alpha-MnSe by HSE06 → computed lowest direct bandgap 3.07 eV [experiment: MnSe (F-43m): band gap = 3.4 eV (film)]
ReRbCl4 (Cmcm) by HSE06 → computed lowest direct bandgap 1.67 eV, computed Eg (with SOC) 1.63 eV, computed direct band gap with SOC 1.66 eV
Tl2SnS3 (C2/m), on the r2SCAN+rVV10 structure by HSE06 with spin-orbit coupling → computed lowest direct bandgap 1.45 eV [experiment: band gap = 1.44 eV (monoclinic)]
BaTl2Te2 (P-3m1) by HSE06 → computed lowest direct bandgap 2.08 eV, computed Eg (with SOC) 1.69 eV
ordered In0.5Al0.5Cl3 (C2) by HSE06 → computed lowest direct bandgap 5.30 eV, computed Eg (with SOC) 5.20 eV
Ce4Si3S12 (R3c) by HSE06 → computed lowest direct bandgap 3.00 eV [experiment: band gap = 2.38 eV (trigonal)]
ordered Hg0.5Zn0.5Se (R3m) by HSE06 → computed lowest direct bandgap 0.76 eV, computed Eg (with SOC) 0.62 eV, computed direct band gap with SOC 0.62 eV
Be3ScN3 (R-3) by HSE06 → computed lowest direct bandgap 3.86 eV
Sm(BH4)3 (Fm-3c) by HSE06 (remark: 4f levels left out) → computed lowest direct bandgap 5.82 eV
SnMgP2 (I-42d) by r2SCAN → computed lowest direct bandgap 1.76 eV, computed Eg (with SOC) 1.76 eV
ScSbS3 (P21/m) by r2SCAN+rVV10 → computed lowest direct bandgap 1.20 eV, computed Eg (with SOC) 0.87 eV
Zr2NpNa3N6 (C2/m) by HSE06 → computed lowest direct bandgap 2.05 eV, computed Eg (with SOC) 1.92 eV, computed direct band gap with SOC 2.01 eV